Calculated properties

## Cd₄HgSe₅ in R3m
r2SCAN meta-GGA results
remark: without LO-TO splitting
highest-frequency Γ mode without LO–TO splitting: 196 cm^-1

## CdSb₂ in Pna2₁
r2SCAN+rVV10 results
remark: without LO-TO splitting
highest-frequency Γ mode without LO–TO splitting: 185 cm^-1

## zincblende SiGe in F-43m, uniaxial [001] strain of +1.2%
GFN1-xTB (tight binding) results
remark: without LO-TO splitting
highest-frequency Γ mode without LO–TO splitting: 331 cm^-1
observed: Si0.5Ge0.5 (diamond-type random alloy, Fd-3m): highest zone-centre phonon = 490 cm⁻¹ (film, 300 K, Raman scattering)

## Ti₂YN₃ in I4/mmm, at the lattice parameters of YZr₂N₃
r2SCAN meta-GGA results
remark: without LO-TO splitting
highest-frequency Γ mode without LO–TO splitting: 527 cm^-1